DFT results

* tetragonal BaNbN2 (P4/nmm, No. 129): r2SCAN meta-GGA ΔEf -1.15 eV atom⁻¹
* KHf2SbO6 (R3m): HSE06 hybrid DFT calculated Eg^dir 5.28 eV
* 3R-MoS2 (R3m), sheet, 2 layers: DFT-LDA cleavage energy Ecl 0.28 J m-2
* orthorhombic Cs2O (Pbcn, No. 60): HSE06 hybrid DFT calculated Eg^dir 2.68 eV; vs lab value: Cs2O (R-3m): smallest direct gap 2.2 eV (powder, 4.2 K, optical absorption)
* tetragonal Mn3RhN (P-4m2, No. 115): DFT (PBE) maximum on-site magnetic moment 2.50 μB, μ_0M_s 0.00 T, spin polarization ratio at the Fermi energy (absolute value) 0.0 %, energy of the lowest non-ferromagnetic order relative to the ferromagnetic state -273 meV per magnetic atom
* trigonal NbTaN2 (P-3m1, No. 164): MACE-MPA-0 (machine-learned potential) minimum optical phonon frequency ω_min at the Γ point (imaginary modes negative) 128.4 cm⁻¹
* rhombohedral Pt3Tl4 (R-3m, No. 166): r2SCAN meta-GGA volumetric mass density 14.42 g/cm³, decomposition energy (negative if stable) 47 meV atom⁻¹, cohesive energy 3.74 eV atom⁻¹, electronic density of states at the Fermi level N(EF) 0.38 per eV per atom
* hexagonal Ca3Ag3Sb2P (P-62m, No. 189): PET-OMAD, quasi-harmonic to first order (on a structure that the potential relaxed and DFT didn't) direction-averaged linear CTE at 300 K (MLIP) 23.5 ppm/K, average Grüneisen parameter at 300 K from a machine-learning potential 2.26, axial thermal expansivity along a at T = 300 K using a machine-learned force field 24.5 ppm/K, coefficient of thermal expansion in the b direction at 300 K calculated with a machine learning interatomic potential 24.5 ppm/K, MLIP-predicted c-axis CTE at 300 K 21.6 ppm/K
* trigonal CdMg2N2 (P-3m1, No. 164): DFT (PBE) direction-averaged hole mass mh (harmonic mean) 1.349 mₑ
* delafossite PdCoO2 (R-3m), -4.5% uniaxial strain along [1-100]: DFT (PBE) calculated VBM–CBM gap 0.00 eV; vs lab value: unstrained PdCoO2 (delafossite, R-3m): band gap 0 eV (metallic, no gap)
* rhombohedral KYSe2 (R-3m, No. 166): PBE0@PBE calculated VBM–CBM gap 3.55 eV
* rhombohedral Ga2TeSe (R3m, No. 160), 2D slab, 1 ML: PET-OMat-S+D3(BJ) (machine-learned potential) cleavage energy Ecl 0.31 J m-2
* monoclinic MnSb2S4, biaxial ε∥ = +0.75%, (001) plane: r2SCAN meta-GGA maximum atom-resolved spin moment 4.398 μB
* orthorhombic EuAuIn4 (Cmcm, No. 63): r2SCAN meta-GGA net magnetic moment μ 0.00 μ_B/atom
* TaWC (P3m1): r2SCAN meta-GGA ΔEf -0.36 eV atom⁻¹
* orthorhombic NaLaGeSe4 (Ama2, No. 40): at 0 K, r2SCAN+rVV10 largest clamped electro-optic coefficient 6.79 pm/V, maximum clamped electro-optic figure of merit n³r 112.1 pm/V, largest clamped electro-optic figure of merit n³r/ε with ε along the field 8.83 pm/V